Simulation summary

Task: estimate the DFT (r2SCAN) result for the yttrium bismuth oxide YBiO<sub>4</sub> (I4<sub>1</sub>/amd).
Answer: calculated band-gap energy 1.43 eV

Q: What does hybrid DFT (HSE06) give for Ga on Si's site next to interstitial Li in alpha-quartz SiO2 (P3221) (remark: Ga_Si–Li_i(-2) can rearrange into a lower defect; the host may rearrange around Ga_Si–Li_i(-2); some electrons of Ga_Si–Li_i(-2) may be the host's own; Ga_Si–Li_i can rearrange into a lower defect)?
A: The E(0/2-) - E<sub>VBM</sub> is 7.42 eV and the E<sub>CBM</sub> - E(0/2-) is 0.36 eV.

Task: estimate the DFT (r2SCAN) result for the rubidium iron telluride RbFe<sub>3</sub>Te<sub>3</sub> (P2<sub>1</sub>/m).
Answer: site magnetic moment (max.) 3.06 μ_B, net magnetization 0.61 T and magnitude of the spin polarisation P at the Fermi energy 32 %

Q: What does r2SCAN with HSE06 band edges give for Ta vacancy in Ta2RuPtSn2 (I-42d)?
A: The zero-phonon line (ZPL) for hole capture at q = -2 is 0.74 eV, the relaxation energy for hole capture in charge state -2 is 0.11 eV, the mean phonon energy of the q → q + 1 hole-capture transition with q = -2 is 20 meV, the lower bound on the HR factor for hole capture at charge -2 is 5.4, the ΔE<sub>b</sub> (classical, nonradiative hole capture, q = -2) is 0.95 eV and the photoluminescence peak energy for radiative recombination of a valence-band hole with the defect in charge state -2 is 0.64 eV.

Task: estimate the DFT (r2SCAN) result for orthorhombic HfNbO4 (Cmmm).
Answer: density of states effective mass for electrons 1.5 mₑ, effective conduction band density of states (300 K) 4.5e+19 per cm³, energy separation to the next conduction band of the same spin 0.13 eV, effective mass of holes 1.8 mₑ, hole density-of-states effective mass 4.7 mₑ and N<sub>v</sub> at room temperature 2.6e+20 per cm³

Task: estimate the DFT (r2SCAN) result for the Pd-Cu-Zn compound Pd<sub>2</sub>CuZn<sub>9</sub> (P-1).
Answer: Pd–Zn nearest-neighbor distance 2.57 Å, Cu–Zn nearest-neighbor distance 2.60 Å and shortest Zn–Zn distance 2.60 Å

Task: estimate the DFT (r2SCAN) result for BaPtGa4 (Pmma).
Answer: Im ε<sub>inter</sub> at ħω = 3 eV 16 and Im ε<sub>inter</sub> at ħω = 5 eV 6.7

Q: What does r2SCAN+U give for the lithium nickel oxide LiNiO<sub>2</sub> (P2<sub>1</sub>/c)?
A: The volume per atom is 8.4 Å³/atom.

Q: What does hybrid DFT (HSE06) give for the H interstitial at the interface between Ge and the Si(001) substrate (1.69×10¹⁴ per cm²)?
A: The interface segregation energy E<sub>seg</sub> with respect to bulk Si is -0.09 eV, the interface segregation energy E<sub>seg</sub> with respect to bulk Ge is -0.25 eV and the solute energy difference (germanium interior minus silicon interior) is 0.16 eV.

Q: What does r2SCAN+SOC give for free holes in gallium aluminum nitride Ga<sub>3</sub>AlN<sub>4</sub> (P-43m)?
A: The largest ratio of power factor to scattering time at room temperature is 29 ×10¹⁰ W/(m K² s), the largest ratio of power factor to scattering time at 600 K is 73 ×10¹⁰ W/(m K² s) and the largest ratio of power factor to scattering time at 900 K is 110 ×10¹⁰ W/(m K² s).

Q: What does hybrid DFT (HSE06) give for conduction electrons in barium neodymium niobium oxide Ba<sub>2</sub>NdNbO<sub>6</sub> (Fm-3m)?
A: The largest ratio of power factor to scattering time at room temperature is 39 ×10¹⁰ W/(m K² s), the largest ratio of power factor to scattering time at 600 K is 76 ×10¹⁰ W/(m K² s) and the largest ratio of power factor to scattering time at 900 K is 110 ×10¹⁰ W/(m K² s).

Task: estimate the DFT (r2SCAN) result for HfCoGa (P-62m).
Answer: maximum phonon wavenumber 261 1/cm, arithmetic mean of the phonon frequencies 165 1/cm, Debye characteristic temperature from the first moment of the phonon spectrum 316 K, width of the largest phonon bandgap 0 1/cm, zero-point energy (ZPE) 30.6 meV/atom and specific heat at constant volume at 298 K 0.230 J/g·K

Task: estimate the r2SCAN+rVV10 result for the tin selenide SnSe<sub>2</sub> (Fd-3m).
Answer: specific heat at constant volume at 298 K 0.259 J/g·K

Task: estimate the r2SCAN+U result for CrSnO(BO<sub>3</sub>) (Pnma).
Answer: ΔE<sub>hull</sub> 0.0 meV/atom, ρ 4.86 g cm⁻³ and formation energy with SOC -2.251 eV/atom

Task: estimate the DFT (LDA) result for AgCNS (C2/c) (at 8 GPa).
Answer: volume per atom 13.5 Å³/atom
Experiment gives AgCNS (C2/c) at ambient pressure a volume of 18.00 Å³/atom (293 K, diffraction).

Task: estimate the DFT (r2SCAN) result for the manganese zinc aluminum carbide Mn<sub>4</sub>ZnAlC<sub>2</sub> (P-6m2).
Answer: 3d-projected electron count per Mn site in the occupied bands 5.6, E<sub>F</sub>-referenced center of mass of the occupied Mn 3d partial DOS -2.89 eV, 3d-projected electron count per Zn site in the occupied bands 10, E<sub>F</sub>-referenced center of mass of the occupied Zn 3d partial DOS -7.23 eV, 3p-projected electron count per Al site in the occupied bands 2.4 and E<sub>F</sub>-referenced center of mass of the occupied Al 3p partial DOS -3.85 eV